First-principles data

w-aluminium nitride, Mg replacing Al (Mg(Al)) by r²SCAN with HSE06 band edges (remark: further charges may be stable) => ZPL (e⁻ capture at q = 0) 4.60 eV, lattice reorganization energy λ (e⁻ capture, initial q = 0) 0.65 eV, mean phonon energy Eph for capture of an electron by the 0 charge state 77 meV, lower bound to the Huang-Rhys S factor for electron capture at a centre in charge state 0 8.5, classical barrier for nonradiative electron capture in the 0 charge state 5.95 eV, Eem (radiative e⁻ capture, initial charge 0) 3.95 eV
strontium tantalum gallium silicate (Sr3Ga3TaSi2O14) (space group P321, No. 150) by r2SCAN => a 8.306 Å, lattice constant c 5.079 Å [experimental value: a = 8.293, c = 5.077 Å (single crystal, single-crystal X-ray diffraction)]
Ni6NbHf (space group P-6m2, No. 187) by r2SCAN => reflectance at a wavelength of 450 nm 64 %, reflectance at a wavelength of 550 nm 64 %, reflectance at a wavelength of 633 nm 61 %, reflectance at a wavelength of 650 nm 61 %
EuGdP2O8 (space group I-4m2, No. 119) by r2SCAN => calculated Eg (direct) 0.65 eV
Rh2YCaAs2 (space group P-3m1, No. 164) by r2SCAN => Y 4d orbital occupancy per atom 1.9, yttrium 4d band centre (filled states only, Fermi level at zero) -2.62 eV, Rh 4d orbital occupancy per atom 8.5, rhodium 4d band centre (filled states only, Fermi level at zero) -2.44 eV, As 4s orbital occupancy per atom 1.6, arsenic 4s band centre (filled states only, Fermi level at zero) -11.56 eV
Ba3Lu2O5S (space group P4/mmm) by r²SCAN shifted to the HSE06 gap => absorption threshold for vertical transitions at α = 1 μm⁻¹ 4.41 eV, calculated onset energy in excess of the band gap Eg 0.47 eV, absorption threshold for vertical transitions at α = 10 μm⁻¹ 5.33 eV, α at 589 nm (direct transitions only) 0.00 per μm, theoretical maximum power conversion efficiency of a 0.5 μm thick solar cell from direct absorption 0.0 %
Ni4Co4N (space group Pmm2, No. 25), (2,2) superlattice by HSE06 => calculated energy band gap 0.00 eV
Hg3O5As (space group P21/c, No. 14) by r2SCAN => electron band mass 0.86 m0
Am4Pd3Cu (space group Pmm2) by r2SCAN => density of states at the Fermi energy including spin-orbit interaction 1.09 per eV per atom
ZrCo3O5 (space group Pc, No. 7) by r²SCAN+U+rVV10 => density 5.55 g/cm3, E_hull (compound itself excluded from the hull) 40 meV atom⁻¹
InRh6U (space group P4/mmm, No. 123) by r2SCAN => Drude plasma frequency 4.31 eV, RMS Fermi velocity 4.04 ×10⁵ m/s, product of resistivity and mean free path 11.2 ×10⁻¹⁶ Ω m², lowest plasma frequency ωp 4.18 eV, maximum plasma frequency 4.37 eV, figure of merit ρλ along the optimal transport axis 11.0 ×10⁻¹⁶ Ω m²
ZnCd2Te2Se (space group Cmc21, No. 36) by NEVPT2 => E(⁴T_1(F)) of Co²⁺ 0.684 eV, energy of the ⁴T_1(⁴P) absorption band of Co²⁺ 2.25 eV
ScCl5 (space group P2/m, No. 10) by HSE06 => calculated energy band gap 3.77 eV
LaTaO4 (space group C2/c) by r2SCAN (remark: without LO-TO splitting) => highest-frequency Γ mode without LO–TO splitting 803 cm^-1 [experimental value: LaTaO4 (P21/c): highest zone-centre phonon 832 cm⁻¹ (polycrystal, 97.5% dense, infrared reflectivity fit)]
Sn4GaBa2 (space group P21/m, No. 11), 119Sn nuclear gamma resonance (NGR) spectrum by r2SCAN => ⟨δ⟩ relative to CaSnO3 or SnO2 2.23 mm/s
hcp elemental silver(10-11) surface, top layer Ag, then Ag by r2SCAN => vacuum work function 4.24 eV [experimental value: Ag (phase not stated): work function 4.26 eV (polycrystal, not well substantiated, photoelectric)]
lead zirconium oxide (PbZrO3) (space group Amm2, No. 38), uniaxial strain ε = -1.5% along [001] by DD-r²SCANH => calculated direct band gap 4.514 eV
Ca2RhTaO6 (space group P21/c), holes by r²SCAN with spin–orbit coupling (remark: The undoped crystal's own electrons and holes change the coefficient by 10 μV/K or more up to 10¹⁸ per cm³ at 900 K, and the second set's often at heavier doping and lower temperature too. Those values hang on the gap, and on giving electrons and holes the same relaxation time. r2SCAN usually makes a gap too narrow. HSE06 gives these bands a gap of 2.93 eV; The holes are so heavy that they may hop rather than move in bands, which the calculation assumes) => maximum PF/τ at 300 K 16 ×10¹⁰ W/(m K² s), maximum PF/τ at 600 K 24 ×10¹⁰ W/(m K² s), maximum PF/τ at 900 K 28 ×10¹⁰ W/(m K² s)
Cu2SrS2 (space group I41/amd, No. 141) by r2SCAN => electron band mass 0.46 m0
La4N2Se3 (space group C2/c, No. 15), H interstitial (H(i)), in the growth regime where the defect forms most readily by r²SCAN+rVV10 with HSE06 band edges => energy of defect formation with the Fermi level at the gap centre 0.21 eV
cubic strontium titanium oxide (space group Pm-3m, No. 221), Ru replacing Sr (Ru(Sr)), in the growth regime where the defect forms most readily by r²SCAN with HSE06 band edges (remark: further charges may be stable; The perfect crystal gains by a distortion that a defect or a carrier set off in the larger supercell, so it is probably unstable at 0 K, and these numbers are for the undistorted form) => defect formation energy ΔHD,q (q = -2, EF = EV) 8.82 eV
copper aluminum sulfide (CuAlS2) (space group P63/mmc, No. 194), uniaxial strain ε = +1.2% along [11-20] by PBEsol => volume per atom 18.4 Å³ per atom [experimental value: unstrained CuAlS2 (I-42d): volume 18.38 Å³/atom (diffraction)]
barium nickel trioxide (BaNiO3) (space group P63cm, No. 185), temperature: 300 by r²SCAN+U => maximum directional κL at 300 K from the r2SCAN+U phonon Boltzmann transport equation 39.18 W m⁻¹ K⁻¹, average lattice thermal conductivity of the isotopically pure crystal at 300 K (BTE, r2SCAN+U) 16.20 W m⁻¹ K⁻¹, 4-phonon to total scattering rate ratio τ_4ph⁻¹/τ_tot⁻¹ for heat-carrying modes (phonon BTE, r2SCAN+U, 300 K) 11.0 %, phonon mean free path at 50% cumulative lattice thermal conductivity at 300 K (BTE, r2SCAN+U) 24.4 nm, κL along a at 300 K (BTE, r2SCAN+U) 2.63 W m⁻¹ K⁻¹, b-axis κL at 300 K from the phonon BTE with r2SCAN+U 2.63 W m⁻¹ K⁻¹
AuSrBa (space group C2/m, No. 12) by r²SCAN+rVV10 => density of states at the Fermi energy including spin-orbit interaction 0.88 per eV per atom
CH5B9Br5Cs (space group P4/nmm, No. 129) by r²SCAN+rVV10 => ΔE_hull 52 meV atom⁻¹, cohesive energy Ec 4.47 eV per atom, density 2.95 g/cm3
C16H20CoN14S2(101) surface (space group P-1, No. 2), top layer S, then H, a half-occupied layer of H4N2, 2 C, C2HN and H, from the bulk band edges by HSE06 => CBM depth below vacuum 2.34 eV
Zn3Au4CuSr2 (space group P-4m2, No. 115) by r2SCAN => L* value 88, CIELAB a* (+ red, − green) -3, b* (CIELAB color) 4, CIELAB chroma 5
SnHg3SeTe3 (space group P4/mmm, No. 123) by PBEsol => E_form -0.11 eV per atom
C6H28N6S6Ge2 (space group P-1, No. 2), with the lattice vectors of C6H28N6S6Sn2 by r2SCAN (remark: doubtful: the cell isn't fully relaxed) => calculated direct band gap 2.971 eV
C14 Fe2Ti(0001) surface, top layer a half-occupied layer of Fe, then Ti by r2SCAN => surface energy 2.80 J/m²
PbFeP2O7 (space group P21/c), at 300 K by r²SCAN+U => grain-interior phonon thermal conductivity parallel to a at 100 nm grain size 0.93 W m⁻¹ K⁻¹, b-axis lattice thermal conductivity of a single 100 nm grain 1.3 W m⁻¹ K⁻¹, κL ∥ c (within one 100 nm grain) 0.86 W m⁻¹ K⁻¹
platinum monosulfide (PtS) (space group P42/m, No. 84), P replacing S (P(S)), in the growth regime where the defect forms most readily by r²SCAN with HSE06 band edges => energy of defect formation with the Fermi level at the gap centre 0.75 eV